Q: What does PBEsol+SOC give for Cu₃AlNi₂ in P3m1, trigonal (in the unit cell of Ru₃AlNi₂)?
A: The density of states within about 0.2 eV of the Fermi level is 0.806 states/eV per atom, the largest spin moment on one atom is 0.335 μB and the largest orbital moment on one atom, in size is 0.049 μB.

Task: estimate the LDA result for Sc₄FeAl₃ in P4/mmm, tetragonal ((001)-plane biaxial strain: +1.6%).
Answer: density of states within about 0.2 eV of the Fermi level 0.434 states/eV per atom

Q: What does BEEF-vdW give for Ca₄Mn₃Zn in Pmm2, orthorhombic?
A: The density of states within about 0.2 eV of the Fermi level is 1.011 states/eV per atom, the spin polarisation near the Fermi level is -45.39 % and the largest spin moment on one atom is 3.799 μB.

Measurements on MnRu2Sb (Fm-3m) find an ordered moment of 4.4 μB (for Mn, neutron diffraction).
Q: What does TM give for MnRu2Sb in Fm-3m?
A: The density of states within about 0.2 eV of the Fermi level is 0.650 states/eV per atom, the mean Fermi velocity is 2.834 10⁵ m/s, the spin polarisation near the Fermi level is 94.36 % and the largest spin moment on one atom is 3.499 μB.

Task: estimate the PBEsol result for CaIr₂B₂ in Fddd, orthorhombic.
Answer: density of states within about 0.2 eV of the Fermi level 0.162 states/eV per atom

Q: What does r²SCAN give for Zr₆MnIn₂ in P6̄2m, hexagonal?
A: The density of states within about 0.2 eV of the Fermi level is 0.956 states/eV per atom.

Task: estimate the LDA+SOC result for SrPd₂Sb in R3̄m, rhombohedral.
Answer: density of states within about 0.2 eV of the Fermi level 0.468 states/eV per atom and mean Fermi velocity 5.793 10⁵ m/s

Task: estimate the r²SCAN result for SrAlPt2Ga4 in Amm2.
Answer: density of states within about 0.2 eV of the Fermi level 0.346 states/eV per atom

Q: What does PBEsol+SOC give for Fe₂ZnSi in P4/mmm, tetragonal (uniaxial [001] strain of +4.5%)?
A: The density of states within about 0.2 eV of the Fermi level is 0.994 states/eV per atom, the largest spin moment on one atom is 0.743 μB and the largest orbital moment on one atom, in size is 0.032 μB.

Task: estimate the HSE06 result for La₂AuCu in Pm, monoclinic.
Answer: density of states within about 0.2 eV of the Fermi level 0.609 states/eV per atom and mean Fermi velocity 3.601 10⁵ m/s

Task: estimate the HSE06 result for Al3As2Se in P-3m1.
Answer: density of states within about 0.2 eV of the Fermi level 0.146 states/eV per atom

Q: What does LDA give for MoReS₃Te in P3m1, trigonal?
A: The density of states within about 0.2 eV of the Fermi level is 0.395 states/eV per atom.